AgAlO2 (space group P63/mmc) / r2SCAN / entropy (298.15 K): 70.44 J/(mol K)
ilmenite-type magnesium metagermanate (MgGeO3) (space group No. 148) / PET-OMAD-S (machine-learned potential) / direction-averaged CLTE at 300 K: 7.326 ×10⁻⁶ K⁻¹ / in-plane (⊥ c) coefficient of linear thermal expansion at 300 K: 7.509 ×10⁻⁶ K⁻¹ / c-axis coefficient of thermal expansion (CTE) at 300 K: 6.960 ×10⁻⁶ K⁻¹ / thermodynamic Grüneisen parameter γ_th at 300 K: 1.231 / constant-pressure heat capacity (Cp) at 300 K: 90.75 J/(mol K) / entropy (298.15 K): 72.25 J/(mol K) [measured: linear thermal expansion coefficient = 7.77 10⁻⁶/K (333 K, X-ray powder diffraction), linear thermal expansion coefficient = 6.84 10⁻⁶/K (in the basal plane, 315 K, X-ray powder diffraction); MgGeO3 (phase not stated): standard entropy = 70.5 J/(mol K) (298 K)]
LiNH3I (space group No. 36) / r²SCAN+rVV10 / vibrational contribution to the entropy at 50 K: 28.2 J/(mol K) / vibrational contribution to the entropy at 100 K: 60.6 J/(mol K) / vibrational contribution to the entropy at 200 K: 108.0 J/(mol K) / vibrational contribution to the entropy at 298 K: 141.6 J/(mol K) / vibrational contribution to the entropy at 600 K: 210.0 J/(mol K) / vibrational contribution to the entropy at 1000 K: 267.6 J/(mol K)
RuHf2 (space group No. 123) / PBEsol+DMFT / electronic specific heat coefficient C_el/T: 5.526 mJ/(mol K²)
1T-niobium ditelluride (NbTe2) (space group No. 164) / PBEsol+DMFT / electronic specific heat coefficient C_el/T: 5.535 mJ/(mol K²) [measured: NbTe2 (C2/m): Sommerfeld coefficient = 3 mJ/(mol K²)]
W3Ta2TiN6 (space group No. 156) / PBEsol+DMFT / electronic specific heat coefficient C_el/T: 13.16 mJ/(mol K²)
CuYSb2 (space group No. 129) / r²SCAN, harmonic, at constant volume / constant-volume heat capacity at 298 K (r2SCAN, harmonic approximation): 96.8 J/(mol K)
Rh2Eu3B2N3 (space group No. 139) / r2SCAN / E_hull: 12 meV atom⁻¹ / cohesive energy E_c: 5.51 eV atom⁻¹ / D(E_F): 1.01 per eV per atom / bare electronic specific heat coefficient γ: 23.8 mJ/(mol K²) / D_calc: 8.56 g/cc
Cu2O3 (space group Ia-3) / r2SCAN / E_hull: 92 meV atom⁻¹ / cohesive energy E_c: 3.80 eV atom⁻¹ / D(E_F): 0.47 per eV per atom / bare electronic specific heat coefficient γ: 5.50 mJ/(mol K²) / D_calc: 5.96 g/cc
ZrHf2N2 (space group No. 166) / r2SCAN / heat capacity at 50 K and constant volume: 20.5 J/(mol K) / heat capacity at 100 K and constant volume: 52.0 J/(mol K) / heat capacity at 200 K and constant volume: 87.0 J/(mol K) / heat capacity at 298 K and constant volume: 103.5 J/(mol K) / heat capacity at 600 K and constant volume: 118.5 J/(mol K) / heat capacity at 1000 K and constant volume: 122.5 J/(mol K)
LaNiZnAl (space group R3m) / r2SCAN / E_hull: 80 meV atom⁻¹ / cohesive energy E_c: 3.85 eV atom⁻¹ / D(E_F): 0.80 per eV per atom / bare electronic specific heat coefficient γ: 7.56 mJ/(mol K²) / D_calc: 6.00 g/cc
Mo2PrSi2C (space group No. 123) / PBEsol+DMFT / electronic specific heat coefficient C_el/T: 7.908 mJ/(mol K²)
CaLa2Zn4Si4 (space group Immm) / r2SCAN / E_hull: 19 meV atom⁻¹ / cohesive energy E_c: 3.70 eV atom⁻¹ / D(E_F): 0.42 per eV per atom / bare electronic specific heat coefficient γ: 10.8 mJ/(mol K²) / D_calc: 5.17 g/cc
CuPdMg2 (space group No. 123) / r2SCAN / E_hull: 37 meV atom⁻¹ / cohesive energy E_c: 3.24 eV atom⁻¹ / D(E_F): 0.33 per eV per atom / bare electronic specific heat coefficient γ: 3.16 mJ/(mol K²) / D_calc: 5.86 g/cc
BaRuPF (space group P4/nmm), +1% uniaxial strain along [100] / PBEsol+DMFT / electronic specific heat coefficient C_el/T: 3.520 mJ/(mol K²)
In2Pt2Ca3 (space group No. 57) / r2SCAN / E_hull: 2 meV atom⁻¹ / cohesive energy E_c: 4.07 eV atom⁻¹ / D(E_F): 0.33 per eV per atom / bare electronic specific heat coefficient γ: 5.53 mJ/(mol K²) / D_calc: 7.11 g/cc / formation enthalpy with spin-orbit coupling: -0.851 eV atom⁻¹
Ga2InPd2Sc (space group No. 164) / r2SCAN / E_hull: 92 meV atom⁻¹ / cohesive energy E_c: 4.02 eV atom⁻¹ / D(E_F): 0.47 per eV per atom / bare electronic specific heat coefficient γ: 6.66 mJ/(mol K²) / D_calc: 8.21 g/cc
epsilon-Ag3Sn (space group Pmmn) / r2SCAN / E_hull: 19 meV atom⁻¹ / cohesive energy E_c: 2.95 eV atom⁻¹ / D(E_F): 0.26 per eV per atom / bare electronic specific heat coefficient γ: 2.48 mJ/(mol K²) / D_calc: 9.76 g/cc / formation enthalpy with spin-orbit coupling: 0.021 eV atom⁻¹ [measured: density = 9.83 g/cm³ (aged filings), formation enthalpy = -18.76 kJ/mol (298.15 K, solid-state EMF at 327-427 K)]
SnMgSrBa (space group No. 216) / r2SCAN / E_hull: 147 meV atom⁻¹ / cohesive energy E_c: 2.65 eV atom⁻¹ / D(E_F): 0.22 per eV per atom / bare electronic specific heat coefficient γ: 2.08 mJ/(mol K²) / D_calc: 4.20 g/cc / formation enthalpy with spin-orbit coupling: -0.455 eV atom⁻¹
ZrO2 (space group Pnma) / r2SCAN / vibrational contribution to the entropy at 50 K: 1.8 J/(mol K) / vibrational contribution to the entropy at 100 K: 9.0 J/(mol K) / vibrational contribution to the entropy at 200 K: 29.7 J/(mol K) / vibrational contribution to the entropy at 298 K: 49.2 J/(mol K) / vibrational contribution to the entropy at 600 K: 93.6 J/(mol K) / vibrational contribution to the entropy at 1000 K: 129.9 J/(mol K) [measured: ZrO2 (P21/c): standard entropy = 50.4 J/(mol K) (298.15 K, evaluated compilation)]
Hf3ZrBi2As2 (space group P3m1) / r2SCAN / E_hull: 0.0 meV atom⁻¹ / cohesive energy E_c: 5.18 eV atom⁻¹ / D(E_F): 0.25 per eV per atom / bare electronic specific heat coefficient γ: 4.72 mJ/(mol K²) / D_calc: 10.98 g/cc / formation enthalpy with spin-orbit coupling: -0.780 eV atom⁻¹
hexagonal Al4SiC4 / r2SCAN / average atomic volume at 300 K: 11.32 A^3/atom / density ρ at T = 300 K: 3.00 g/cc / static-lattice bulk modulus: 180 GPa / K(T = 0 K): 175 GPa / K(T = 300 K): 174 GPa / C_p(300 K): 144.9 J/(mol K) [measured: volume = 11.20 Å³/atom (298 K, diffraction), density = 3.03 g/cm³ (hexagonal), bulk modulus = 182 GPa (powder, 295 K, energy-dispersive synchrotron X-ray diffraction to 6 GPa)]
PtTaZr2 (space group No. 123) / r2SCAN / E_hull: 102 meV atom⁻¹ / cohesive energy E_c: 6.77 eV atom⁻¹ / D(E_F): 0.78 per eV per atom / bare electronic specific heat coefficient γ: 7.40 mJ/(mol K²) / D_calc: 12.03 g/cc / formation enthalpy with spin-orbit coupling: -0.510 eV atom⁻¹
FeAgAl2 (space group P4/mmm) / r2SCAN / E_hull: 41 meV atom⁻¹ / cohesive energy E_c: 3.83 eV atom⁻¹ / D(E_F): 0.30 per eV per atom / bare electronic specific heat coefficient γ: 2.84 mJ/(mol K²) / D_calc: 6.46 g/cc